First-principles data

Sm2Rh2CdH2 (#127) was studied in r2SCAN, where its average volume per atom equals 16.6 Å³/atom.
Within PBEsol, rock-salt BaTe (Fm-3m) (+1.5% uniaxial strain along [001]) is found to have an average volume per atom of 42.3 Å³/atom. Experimentally, unstrained BaTe (Fm-3m) has a volume of 42.62 Å³/atom (diffraction).
RhSb (#194) was studied in PBE, where its mass density equals 9.52 g cm⁻³, its cohesive energy per atom equals 4.66 eV per atom and its D(E_F) equals 0.50 per eV per atom. Experimentally, RhSb (Pnma) has a density of 10.27 g/cm³ (X-ray).
o-phosphorus pentoxide was studied in r2SCAN+rVV10, where its mass density equals 2.74 g cm⁻³, its decomposition energy ΔE_d (compound minus competing phases) equals 14 meV per atom and its cohesive energy per atom equals 5.20 eV per atom. Experimentally, it has a density of 2.7 g/cm³ (orthorhombic). Experimentally, P2O5 (hexagonal, R3c) has a cohesive energy of 4.9512 eV per atom (0 K).
PrTa3O9 (#65) was studied in r2SCAN, where its electronic contribution to the dielectric constant equals 4.76, its min. optical phonon freq. equals -77 cm-1, its max. Gamma-point phonon frequency (incl. LO/TO splitting) equals 994 cm-1, its maximum refractive index n over all polarization directions equals 2.20 and its largest principal component of the Born dynamical charge on tantalum equals 8.78 e.
Within r2SCAN, LaY3Se4 (#221) is found to have a density of states within about 0.4 eV of the Fermi energy of 0.508 states/eV per atom.
Within LDA, lithium fluoride (#225) (+1.6% strain along [001], no Poisson relaxation) is found to have a static relative permittivity of 8.3. In experiments on unstrained LiF (Fm-3m), the static permittivity is 9.27 (298 K, static field).
Within PBEsol, Ti2Si3C5 (#160) ((0001) biaxial strain, ε = +2.4%) is found to have a harmonic average of the effective mass of holes over crystal directions of 2.187 mₑ, a strain energy E_s of 16.26 meV per atom and an average in-plane stress (σ_xx + σ_yy)/2 (tensile > 0) of 9.292 GPa.
magnesium germanium arsenide (#156) was studied in PET-MAD-S 1.6 (machine-learned potential), where its formation energy per atom equals -0.24 eV per atom.
Li2Pt2H3 (#47) was studied in PBEsol, where its mass density equals 10.71 g cm⁻³ and its D(E_F) equals 0.16 per eV per atom.
Within LDA, CuAgAl2S4 (#82) is found to have an average electron effective mass of 0.21 mₑ.
Na3Al(PO4)2 (#146) was studied in PBEsol, where its mass density equals 3.04 g cm⁻³.
Within r2SCAN+rVV10, CaHgO2 (#166) is found to have a decomposition energy ΔE_d (compound minus competing phases) of -90 meV per atom.
Within r2SCAN, NiPaTe (#129) is found to have a formation energy per atom of -0.53 eV per atom.
K2TlSbO3 (#8) was studied in r2SCAN, where its formation energy per atom equals -1.40 eV per atom.
Y3Ni2Ru4Sn5 (#71) was studied in r2SCAN, where its spin polarization of the current (negative for minority spin) equals 0.0 %, its minimum plasma energy ħω_p over all directions equals 2.47 eV, its largest principal plasma frequency equals 2.71 eV, its ρλ figure of merit equals 21.8 10⁻¹⁶ Ω m², its minimum ρλ over the transport axes equals 18.7 10⁻¹⁶ Ω m² and its ρλ along the worst axis equals 24.4 10⁻¹⁶ Ω m².
A 2D form of MoSeTe (#164) (1 ML) was studied in MACE-MPA-0+D3(BJ) (machine-learned potential), where its energy of cleavage equals 0.53 J/m².
GaAlO3 (Cm) was studied in LAK, where its calculated VBM–CBM gap equals 4.27 eV. When GaAlO3 (alloy, R-3c) is measured, the band gap is 6.45 eV (film, XPS energy-loss onset).
ordered Si0.5Ge0.25Sn0.25 (#25) ((001) biaxial strain, ε = +1.5%) was studied in PBEsol, where its unit-cell parameter a equals 4.112 angstrom, its b equals 4.136 angstrom, its lattice parameter c equals 5.707 angstrom, its mass density equals 4.235 g cm⁻³, its average distance from each atom to its closest neighbor equals 2.462 angstrom and its shortest Ge–neighbor distance in the first coordination shell equals 2.447 angstrom.
Within PBEsol, AlB2N2P (#156) is found to have a lowest ω_opt(Γ) (< 0 if imaginary) of 163.2 cm-1.
La2BiO3Br3 (#59) was studied in r2SCAN, where its formation energy per atom equals -2.61 eV per atom.
Sr3OsN3 (#176) was studied in a test of r2SCAN's magnetic order (no splitting calculated), where its HSE06-calculated average altermagnetic (AM) splitting of opposite-spin bands equals 0.000 eV.
PtRhO4 (P2/m) was studied in r2SCAN (remark: the magnetic order is undecided), where its largest atomic magnetic moment equals 0.38 Bohr magnetons, its saturation magnetization equals 0.18 T, its spin polarization ratio at the Fermi energy (absolute value) equals 87 % and its energy gain of the FM state over the most stable alternative spin configuration equals 1 meV per magnetic atom.
cubic boron arsenide (+3% (001) biaxial strain, out-of-plane dimension fixed) was studied in PET-OMat-S (machine-learned potential), where its strain energy E_s equals 23.11 meV per atom and its average in-plane stress (σ_xx + σ_yy)/2 (tensile > 0) equals 8.329 GPa.
molysite (FeCl3) (R-3) was studied in r2SCAN+rVV10, where its calculated min. direct gap equals 1.37 eV.
hafnium oxysulfide (#156) was studied in r2SCAN+rVV10, where its formation energy per atom equals -2.63 eV per atom.
Within HSE06, ScSCl (Pmmn) is found to have a calculated min. direct gap of 3.11 eV.
Sc2N (#164) was studied in r2SCAN, where its formation energy per atom equals -1.42 eV per atom.
Within r2SCAN+rVV10, trigonal platinum dibismuthide (#157) is found to have an α_sol (flat surface) of 36 %.
Within r2SCAN, CaPtIn2 (#63) is found to have a hyperbolic window width ΔE of 0.00 eV, a chroma of 6, a L* of 76, a colour coordinate a* of 4, a CIELAB yellow-blue coordinate b* of -4 and a minimum principal-axis plasma energy ħω_p,min of 3.92 eV.
tantalum phosphide (#109) (-3% axial strain in the [100] direction) was studied in LDA, where its calculated VBM–CBM gap equals 0.00 eV. Experimentally, unstrained TaP (I41md) has a band gap of 0 eV (metallic, no gap).
RbKIF2 (#139) was studied in r2SCAN+rVV10, where its mass density equals 3.87 g cm⁻³ and its cohesive energy per atom equals 3.32 eV per atom.